Simulation summary

According to hybrid DFT (HSE06), ZnGa2VO6 (No. 15) has a computed least direct gap of 2.94 eV.
According to hybrid DFT (HSE06), BaSb2B4O12 (No. 15) has a computed least direct gap of 5.69 eV, a computed band gap with spin-orbit coupling of 5.49 eV and a computed least direct gap with spin-orbit coupling of 5.69 eV.
According to hybrid DFT (HSE06), Cr2O3 (No. 167) (cell and ions relaxed in r2SCAN+U) has a computed least direct gap of 4.56 eV. As measured, Cr2O3 (corundum, R-3c) has a smallest direct gap of 3.2 eV (film, 300 K, UV-Vis-IR absorption).
At the hybrid DFT (HSE06) level, K5Y2Si4O13F (P21/m) shows a computed least direct gap of 6.19 eV and a computed band gap with spin-orbit coupling of 6.17 eV.
According to hybrid DFT (HSE06), Rb2CeS2Cl2 (I4/mmm) has a computed least direct gap of 1.45 eV, a computed band gap with spin-orbit coupling of 1.28 eV and a computed least direct gap with spin-orbit coupling of 1.28 eV.
At the hybrid DFT (HSE06) level, Li4PdHfO6 (C2) shows a computed least direct gap of 3.68 eV, a computed band gap with spin-orbit coupling of 3.55 eV and a computed least direct gap with spin-orbit coupling of 3.68 eV.
According to hybrid DFT (HSE06), SrCoP2O7 (No. 14) has a computed least direct gap of 4.96 eV.
At the GW (G0W0@r²SCAN) level, Ca3GaN3 (No. 176) shows a computed least direct gap of 2.18 eV, a quasiparticle weight at valence top of 0.72, a quasiparticle weight at conduction bottom of 0.79, a computed band gap with spin-orbit coupling of 1.91 eV and a computed least direct gap with spin-orbit coupling of 2.18 eV.
According to r²SCAN+U, MnPO4 (No. 15) has a computed least direct gap of 1.82 eV.
According to hybrid DFT (HSE06), LaFeO4 (No. 141) has a computed least direct gap of 2.04 eV.
At the HSE06+D3 level, CuPt-ordered Ga0.5Al0.5As shows a computed least direct gap of 1.93 eV, a computed band gap with spin-orbit coupling of 1.82 eV, a density of 4.63 g/cm³ and an energy above competing phases of 4 meV/atom.
According to DFT (r2SCAN), ScGeBO5 (P63/mmc) has a computed least direct gap of 3.71 eV.
At the hybrid DFT (HSE06) level, Ga2GeSe (No. 122) shows a computed least direct gap of 1.20 eV.
According to hybrid DFT (HSE06), Ba4AlSbO8 (No. 65) has a computed least direct gap of 4.49 eV, a computed band gap with spin-orbit coupling of 4.43 eV and a computed least direct gap with spin-orbit coupling of 4.49 eV.
According to hybrid DFT (HSE06), LiBrF4 (I-4) has a computed least direct gap of 5.30 eV and a computed band gap with spin-orbit coupling of 5.17 eV.
According to hybrid DFT (HSE06), Cs2TeSe4 (No. 12) has a computed least direct gap of 1.88 eV, a computed band gap with spin-orbit coupling of 1.63 eV and a computed least direct gap with spin-orbit coupling of 1.82 eV.